Calculated properties

crystal & space group & method & result & experiment \\
\hline
lanthanum copper hafnium nitride (LaCuHf2N4) & Cmcm, orthorhombic & HSE06 & theoretical min. direct gap 1.07 eV; theoretical band-gap energy (incl. SOC) 1.01 eV; theoretical smallest direct gap including spin–orbit coupling (SOC) 1.07 eV & - \\
C16H9MnO6 & P-1, triclinic & r²SCAN+rVV10 & theoretical min. direct gap 2.58 eV & - \\
CsAgHfTe2Se & P21/m, monoclinic & r²SCAN+rVV10 & theoretical min. direct gap 0.40 eV; theoretical band-gap energy (incl. SOC) 0.30 eV & - \\
C4H6N6O3 & C2/c, monoclinic & r²SCAN+rVV10 & theoretical min. direct gap 2.46 eV & - \\
(NO)(CO2)(BF4) & P21/m, monoclinic & HSE06 & theoretical min. direct gap 4.65 eV & - \\
α-tribasic sodium phosphate & P-421c, tetragonal & HSE06 & theoretical min. direct gap 6.18 eV; theoretical band-gap energy (incl. SOC) 6.18 eV & - \\
K2ReBr5Cl & I4mm, tetragonal & HSE06 & theoretical min. direct gap 2.82 eV & - \\
cesium neptunium fluoride (CsNpF8) & P4/nmm, tetragonal & HSE06 & theoretical min. direct gap 3.44 eV; theoretical band-gap energy (incl. SOC) 2.66 eV; theoretical smallest direct gap including spin–orbit coupling (SOC) 2.70 eV & - \\
CoMn2SiO4 & Cm, monoclinic & r²SCAN+U & theoretical min. direct gap 1.12 eV & - \\
cesium potassium uranium sulfide (Cs2KUS4) & P2/m, monoclinic & HSE06 & theoretical min. direct gap 2.24 eV & - \\
rubidium lanthanum actinium telluride (Rb3LaAc2Te6) & C2/m, monoclinic & HSE06 & theoretical min. direct gap 2.74 eV; theoretical band-gap energy (incl. SOC) 2.13 eV; theoretical smallest direct gap including spin–orbit coupling (SOC) 2.59 eV & - \\
Cu2SiSe2S & Cmc21 & HSE06 & theoretical min. direct gap 2.10 eV; theoretical band-gap energy (incl. SOC) 1.88 eV & - \\
Mn3O5(OH) & Cm & HSE06 & theoretical min. direct gap 2.40 eV & - \\
calcium lanthanum tantalum oxide (Ca2LaTaO6) & Pc, monoclinic & HSE06 & theoretical min. direct gap 5.92 eV; theoretical band-gap energy (incl. SOC) 5.73 eV; theoretical smallest direct gap including spin–orbit coupling (SOC) 5.87 eV & - \\
molybdic oxide (MoO3) & R3c, rhombohedral & HSE06 & theoretical min. direct gap 3.74 eV; theoretical band-gap energy (incl. SOC) 3.62 eV & MoO3 (Pnma): optical gap = 3.05 eV (direct edge, optical spectra); MoO3 (orthorhombic alpha-MoO3, Pnma): smallest direct gap = 3.2 eV (nanostructure, diffuse reflectance spectroscopy) \\
cobalt manganese gallium oxide (CoMnGaO4) & P4122, tetragonal & HSE06 & theoretical min. direct gap 1.96 eV & - \\